Simulation summary

WTeSe on WTe2
functional: HSE06 with r²SCAN's spin-orbit shift
theoretical energy gap of WTe$_2$: 1.139 eV
theoretical energy gap of WTeSe: 1.493 eV

Ag$_2$MgF$_4$ (Cmmm)
functional: r2SCAN
remark: elastically unstable
C44: 10.0 GPa
C55: -4.3 GPa
C66: 11.8 GPa

FrKH4 (P1)
functional: r2SCAN
distance to the convex hull: 47 meV atom⁻¹
density ρ: 3.25 g/cm3
formation energy with SOC: -0.114 eV per atom

Ra2RhNbO6 (Fm-3m)
functional: r2SCAN
atomic volume: 13.8 Å^3/atom

Heusler TbCu2In
functional: r2SCAN
unscreened Drude plasma energy: 4.94 eV
lowest-energy plasmon: 13.34 eV
solar absorptance of an opaque sample: 45 %
VLT (10 nm film): 26 %
mean imaginary part of the interband dielectric function from 800 to 2500 nm: 22

BiSbGa$_2$O$_6$ (Cm)
functional: PBEsol
average electronic part of the relative permittivity: 5.475
orientationally averaged refractive index in the long-wavelength limit: 2.340

SrNi$_{12}$Si$_6$ (R-3m)
functional: r2SCAN
real part of the dielectric function at 633 nm: -2.4
imaginary permittivity ε″ at 633 nm: 17

Sc$_2$Se$_3$ (Fddd), Hf incorporated on the Sc sublattice, Wyckoff site 16g, x = 0.12, y = 0.12, z = 0.04, growth conditions minimizing the defect's E$_{form}$
functional: r²SCAN with HSE06 band edges
remark: further charges may be stable
defect formation energy at mid-gap: -0.63 eV

BaMgAg$_2$In (I-4m2)
functional: PBEsol
K$_0$: 47 GPa

Ca$_3$Cu$_9$Al$_2$ (Immm)
functional: r2SCAN
V$_{zz}$ at the Al nucleus: 3.15 ×10²¹ V/m²
asymmetry parameter of the electric field gradient at Al: 0.01
unsigned quadrupole coupling constant (QCC) of Al: 11.1 MHz
highest pure quadrupole resonance frequency of aluminum: 3.34 MHz

spinel ZnCr$_2$S$_4$
functional: PET-OMat, Reuss's bound at 300 K, on a structure that the potential relaxed and DFT didn't
K$_0$: 84 GPa
experiment: bulk modulus = 96 GPa (300 K, synchrotron powder XRD in a diamond anvil cell with helium)

LaCuOS(001)/Rb$_2$P$_3$(011) interface
functional: r²SCAN+rVV10
minimum distance across the interface d$_{min}$: 2.21 Å

PtSnS$_3$ (Pnma)
functional: r²SCAN+rVV10
centroid of the occupied S 3p PDOS (E$_F$ = 0): -4.17 eV

Li$_2$PdP$_2$O$_7$ (Imma)
functional: r2SCAN
C44: 27.5 GPa
C55: 33.3 GPa
C66: 13.7 GPa

YN(100)/rhombohedral Ga$_2$O$_3$(10-11) interface
functional: r²SCAN+rVV10
work of separation: 1.65 J/m2
minimum distance across the interface d$_{min}$: 1.93 Å
dipole potential step across the interface: -1.95 eV

Rb$_2$MgSiSe$_4$ (I-42m)
functional: HSE06
lowest ω$_{opt}$(Γ) (< 0 if imaginary): 46.98 1/cm